DFT results

[PBEsol] rock-salt KBr [Fm-3m, no. 225], +3% uniaxial strain along [111] (remark: without LO-TO splitting): highest-frequency Γ mode without LO–TO splitting = 112 cm^-1; vs lab value: KBr (Fm-3m): highest zone-centre phonon 115 cm⁻¹ (film, far-infrared transmission)